Computed values

[r2SCAN+rVV10] CoIrS3 (space group Pna2_1): crystal density = 7.90 g/cm^3, E_compound − E_competing phases = 31 meV per atom, E_coh = 4.87 eV/atom
[the Bethe-Salpeter equation (on r2SCAN's bands, from HSE06's gap)] Li2BaF4 (space group P2), gap: HSE06: first bright exciton energy (based on the HSE06 gap) = 8.40 eV
[PBEsol] HgMg2SeTe2 (space group P3m1), -1.2% biaxial strain in the (0001) plane: lowest Γ-point phonon frequency excluding acoustic modes (imaginary reported as negative) = 23.55 cm⁻¹
[PET-OMAD-S (machine-learned potential)] LaSn2Pb (space group P4/mmm): V/N = 28 A^3/atom
[r²SCAN] tungsten trioxide (space group R3): total (electronic + ionic) dielectric constant = 32; vs measured: WO3 (P21/c): static permittivity 300
[r²SCAN] Sr2ScReO6 (space group P21/c): crystal density = 6.50 g/cm^3, E_coh = 6.17 eV/atom
[PBE+D3] ordered CdTe0.25S0.75 (space group Cm): calculated energy gap = 0.5 eV
[r²SCAN] MgPb3 (space group Immm): V/N = 29 A^3/atom
[r²SCAN] Ta (space group Im-3m), +0.75% biaxial strain in the (001) plane: ρ0λ within the basal plane = 4.433 10⁻¹⁶ Ω m², ρ × λ parallel to the c axis = 4.226 10⁻¹⁶ Ω m², E(ε) − E(0) = 1.370 meV per atom, direction-averaged in-plane stress σip (positive for tension) = 1.669 GPa
[r²SCAN] La2FeReN6 (space group Fm-3m): calculated energy gap = 0.0 eV
[r²SCAN] Mn4Ni4PtGa (space group R-3m): crystal density = 9.27 g/cm^3, E_compound − E_competing phases = 49 meV per atom, E_coh = 4.38 eV/atom, DOS at the Fermi level = 0.70 per eV per atom
[rSCAN] aluminum: V/N = 16 A^3/atom; vs measured: volume 16.41 Å³/atom (diffraction)
[r²SCAN] EuThIr4 (space group F-43m): crystal density = 17.15 g/cm^3, E_compound − E_competing phases = -44 meV per atom, E_coh = 6.87 eV/atom, DOS at the Fermi level = 0.69 per eV per atom
[VASP (PBEsol with hybrid band edges)] silicon containing 10^19.95 gallium atoms per cm³, grown in a 10^−1.5 bar hydrogen atmosphere at 850 °C and then heat-treated at 650 °C: decimal logarithm of the hole number density per cubic centimetre = 19.95, acceptor depth = 0.0431 eV, log10 of the compensating charge density in cm⁻³ = 16.69, log₁₀(solubility/cm⁻³) = 19.35, μ − μ_sat = 0.276 eV
[r²SCAN] Ba2ZnUO6 (space group Fm-3m): total (electronic + ionic) dielectric constant = 22
[r2SCAN+rVV10] CsZn4SbO7 (space group P63mc): formation energy from the elements = -1.7 eV/atom
[r²SCAN] Ge3Te2Se (space group P3m1): calculated min. direct gap = 0.85 eV
[r²SCAN] ScRu2In (space group Fm-3m) (remark: the magnetic order is undecided): net magnetic moment μ = 0.1 μ_B/atom
[r²SCAN] TiVF6 (space group Fm-3m): net magnetic moment μ = 0.0 μ_B/atom
[r²SCAN] ScInF6 (space group Fm-3m): V/N = 17 A^3/atom
[r2SCAN+U] CsCoO2 (space group Fdd2): net magnetic moment μ = 0.0 μ_B/atom
[r2SCAN+rVV10] Sb2Te2S (space group P-3m1): net magnetic moment μ = 0.0 μ_B/atom
[r²SCAN] ZrBe (space group Cmcm) (remark: the magnetic order is undecided): net magnetic moment μ = 0.0 μ_B/atom
[HSE06] Ca2ZnH6 (space group Fm-3m): calculated min. direct gap = 1.63 eV